DFT results

| Crystal | Symmetry | experimental value | Functional | Result |
|---|---|---|---|---|
| Ba2TiSi2O8 | #100 | refractive index 1.775 (fresnoite, single crystal, at 589 nm, in the basal plane), refractive index 1.765 (at 589 nm, along c) | r2SCAN shifted to the HSE06 gap | n⊥c (λ = 589 nm) 1.75; refractive index along the c axis at 589 nm 1.81 |
| KCoIrSe3 | #11 | - | r2SCAN shifted to the HSE06 gap | refractive index at 589 nm for light polarized at 21° to a 2.70; principal refractive index at 589 nm (21° from b) 3.33; refractive index (589 nm, 47° from c) 3.67 |
| CsUBr6 (cesium hexabromouranate(V)) | #166 | - | r2SCAN+U shifted to the HSE06 gap | n⊥c (λ = 589 nm) 1.99; refractive index along the c axis at 589 nm 2.01 |
| SrTiH5 | #62 | - | r2SCAN shifted to the HSE06 gap | index of refraction for a-polarized light (589 nm) 4.91; nb(589 nm) 2.50; refractive index along the c axis at 589 nm 2.41 |
| CuIn5S8 | #5 | - | r2SCAN shifted to the HSE06 gap | nb(589 nm) 2.59; refractive index at 589 nm for light polarized at 28° to a 2.60; refractive index (589 nm, 28° from c) 2.62 |
| CaYbH2Cl2 | #99 | - | r2SCAN shifted to the HSE06 gap+SOC | n⊥c (λ = 589 nm) 2.33; refractive index along the c axis at 589 nm 2.10 |
| Cs2LiSrBr5 | #36 | - | r2SCAN+rVV10 shifted to the HSE06 gap | index of refraction for a-polarized light (589 nm) 1.72; nb(589 nm) 1.72; refractive index along the c axis at 589 nm 1.70 |
| Cm2SnS5 | #55 | - | r2SCAN shifted to the HSE06 gap | index of refraction for a-polarized light (589 nm) 3.44; nb(589 nm) 3.32; refractive index along the c axis at 589 nm 3.23 |
| Na3Y3US8 | R-3m | - | r2SCAN shifted to the HSE06 gap | n⊥c (λ = 589 nm) 2.24; refractive index along the c axis at 589 nm 2.07 |
| Li(N2H4)(BH4) | Cc | - | r2SCAN+rVV10 shifted to the HSE06 gap | nb(589 nm) 1.56; refractive index (589 nm, 4° from c) 1.56; n(589 nm) nearly ⊥ bc 1.58 |
| CsK2Au3P2 | R-3m | - | r2SCAN+rVV10 shifted to the HSE06 gap | n⊥c (λ = 589 nm) 4.01; refractive index along the c axis at 589 nm 3.05 |
| HgRe2O8 | #147 | - | r2SCAN+rVV10 shifted to the HSE06 gap | n⊥c (λ = 589 nm) 1.99; refractive index along the c axis at 589 nm 2.02 |
| Ag2CoTi2S6 | C2/m | - | r2SCAN shifted to the HSE06 gap | refractive index (589 nm, 13° from c) 3.05; principal refractive index at 589 nm (13° from b) 3.35; n(589 nm) nearly ⊥ bc 4.22 |
| Ba2Sr2Bi2S | #139 | - | r2SCAN shifted to the HSE06 gap+SOC | n⊥c (λ = 589 nm) 3.42; refractive index along the c axis at 589 nm 3.58 |
| NdTmS3 | #11 | - | r2SCAN shifted to the HSE06 gap | refractive index (589 nm, 24° from c) 2.76; nb(589 nm) 2.78; refractive index at 589 nm for light polarized at 12° to a 2.80 |
| TbH2I | R-3m | - | r2SCAN+rVV10 shifted to the HSE06 gap | n⊥c (λ = 589 nm) 2.67; refractive index along the c axis at 589 nm 2.48 |
| PdCrO4 | #63 | - | r2SCAN shifted to the HSE06 gap | index of refraction for a-polarized light (589 nm) 3.50; nb(589 nm) 3.82; refractive index along the c axis at 589 nm 4.50 |
| Cs4ZnO3 | #14 | - | r2SCAN+rVV10 shifted to the HSE06 gap | nb(589 nm) 1.90; refractive index (589 nm, 56° from c) 1.92; refractive index at 589 nm for light polarized at 31° to a 1.97 |
| NaGa2PaCl8 | #10 | - | r2SCAN+rVV10 shifted to the HSE06 gap | nb(589 nm) 2.13; refractive index at 589 nm for light polarized at 7° to a 2.24; RI at 589 nm (close to the ab-plane normal) 2.54 |
| KHgPS4 | P21/m | - | r2SCAN+rVV10 shifted to the HSE06 gap | refractive index (589 nm, 39° from c) 2.28; nb(589 nm) 2.38; refractive index at 589 nm for light polarized at 24° to a 2.53 |
| LuZn3P3 | P63/mmc | - | r2SCAN shifted to the HSE06 gap | n⊥c (λ = 589 nm) 3.86; refractive index along the c axis at 589 nm 3.89 |
| Rb2Ga3 | I4/mmm | - | r2SCAN shifted to the HSE06 gap | n⊥c (λ = 589 nm) 4.72; refractive index along the c axis at 589 nm 4.96 |
| Rb7K5O6 | #38 | - | r2SCAN+rVV10 shifted to the HSE06 gap | index of refraction for a-polarized light (589 nm) 1.88; nb(589 nm) 2.12; refractive index along the c axis at 589 nm 1.94 |
| NaLiPtO3 | #11 | - | r2SCAN shifted to the HSE06 gap | refractive index at 589 nm for light polarized at 24° to a 2.03; refractive index (589 nm, 33° from c) 2.26; nb(589 nm) 2.36 |
| CsKNi2Cl8 | #148 | - | r2SCAN+U+rVV10 shifted to the HSE06 gap | n⊥c (λ = 589 nm) 1.98; refractive index along the c axis at 589 nm 1.97 |
| F-samarium pyrosilicate | - | - | r2SCAN shifted to the HSE06 gap | refractive index (589 nm, 37° from c) 1.75; principal refractive index at 589 nm (50° from b) 1.76; refractive index at 589 nm for light polarized at 35° to a 1.76 |
| MgPo(BO3)2 | #148 | - | r2SCAN shifted to the HSE06 gap | n⊥c (λ = 589 nm) 2.09; refractive index along the c axis at 589 nm 1.98 |
| RbTiP2O7 | #14 | - | r2SCAN+U shifted to the HSE06 gap | refractive index at 589 nm for light polarized at 11° to a 1.63; nb(589 nm) 1.65; refractive index (589 nm, 26° from c) 1.68 |
| CdAlSbTe | #160 | - | r2SCAN+rVV10 shifted to the HSE06 gap | n⊥c (λ = 589 nm) 3.45; refractive index along the c axis at 589 nm 3.53 |
| Cs3Ag2CdF9 | P-3m1 | - | r2SCAN shifted to the HSE06 gap | n⊥c (λ = 589 nm) 0.17; refractive index along the c axis at 589 nm 0.29 |
| Ag2AsPS4 | #1 | - | r2SCAN+rVV10 shifted to the HSE06 gap | refractive index at 589 nm for light polarized at 49° to a 2.63; refractive index (589 nm, 23° from c) 2.87; refractive index at 589 nm for light polarized at 46° to a 2.98 |
| C18H20Cl6N2Si2 | #2 | - | r2SCAN+rVV10 shifted to the HSE06 gap | refractive index at 589 nm for light polarized at 42° to a 1.67; principal refractive index at 589 nm (18° from b) 1.78; refractive index (589 nm, 50° from c) 1.81 |